compound & space group & case & theory & remark & top optical phonon [cm-1] & measured \\
\hline
TiNiAl$_{2}$ & Cmcm & - & DFT-PBEsol & without LO-TO splitting & 415 & - \\
GaPSSe3 & P1 & on the lattice of GaAsSSe3 & PBE0 & without LO-TO splitting & 516 & - \\
BaB2Se6 & Cmce & - & DFT (r2SCAN) & without LO-TO splitting & 645 & - \\
Ba$_{3}$Y$_{2}$MoO$_{9}$ & P$\bar{3}$m1 & - & DFT (r2SCAN) & has imaginary modes; without LO-TO splitting & 802 & - \\
TaFe2In & Fm-3m & - & DFT-PBEsol & without LO-TO splitting & 267 & - \\
C$_{10}$H$_{8}$N$_{2}$S & P$\bar{1}$ & under an applied pressure of 1.5 GPa & r2SCAN+D3(BJ) & without LO-TO splitting & 3240 & - \\
Sr$_{2}$YWO$_{6}$ & C2/m & - & r2SCAN+U & without LO-TO splitting & 808 & - \\
Ba$_{3}$Er$_{2}$O$_{5}$Cl$_{2}$ & I4/mmm & - & DFT (r2SCAN) & has imaginary modes; without LO-TO splitting & 702 & - \\
NaInP$_{2}$Se$_{3}$S$_{3}$ & P1 & keeping the NaAlP$_{2}$Se$_{3}$S$_{3}$ lattice & rVV10 & without LO-TO splitting & 534 & - \\
LuZr3 & P4/mmm & - & hybrid DFT (HSE06) & without LO-TO splitting & 177 & - \\
C$_{18}$H$_{10}$Cl$_{2}$N$_{2}$O$_{4}$ & P2$_{1}$/c & under an applied pressure of 3 GPa & r2SCAN+D3(BJ) & without LO-TO splitting & 3275 & - \\
hcp Cd & P63/mmc & at 6 GPa & DFT-PBEsol & doubtful: the k-mesh, or the interpolation on it, may be too coarse; without LO-TO splitting & 156 & - \\
RhCoP & P4/nmm & - & DFT-PBEsol & without LO-TO splitting & 490 & - \\
PdCo2PtIn2 & P3m1 & - & DFT-PBEsol & without LO-TO splitting & 207 & - \\
SrS$_{3}$ & Aea2 & - & PBEsol+D3(BJ) & without LO-TO splitting & 464 & - \\
CdBeS$_{2}$ & Pna2$_{1}$ & - & DFT (r2SCAN) & without LO-TO splitting & 556 & - \\
Ga7P3As4 & R3m & - & PET-OMAD-S (machine-learned potential) & without LO-TO splitting & 363 & - \\
BaZrAs$_{2}$O$_{8}$ & P$\bar{3}$m1 & - & DFT (r2SCAN) & without LO-TO splitting & 994 & - \\
TiAgF$_{6}$ & Fm$\bar{3}$m & - & PET-MAD-S 1.6 (machine-learned potential) & without LO-TO splitting & 652 & - \\
BaMnWO$_{6}$ & P312 & [11$\bar{2}$0] axis strained uniaxially by -2% & DFT-PBEsol & without LO-TO splitting & 786 & - \\
ZrSe3 & P21/m & +1% uniaxial strain along [010] & rVV10 & without LO-TO splitting & 273 & unstrained ZrSe3 (monoclinic quasi-1D ZrSe3, P21/m): highest zone-centre phonon 302 cm⁻¹ (300 K, Raman scattering) \\
Sr$_{2}$In$_{2}$Si$_{2}$PN$_{5}$ & P1 & - & MACE-MPA-0+D3(BJ) (machine-learned potential) & without LO-TO splitting & 774 & - \\
MgGa4P4S & R3m & - & PET-MAD-S 1.6 (machine-learned potential) & without LO-TO splitting & 417 & - \\
ordered Ga$_{0.5}$Al$_{0.5}$P & R3m & +1.5% equibiaxial strain in (0001) & GFN1-xTB (tight binding) & without LO-TO splitting & 361 & - \\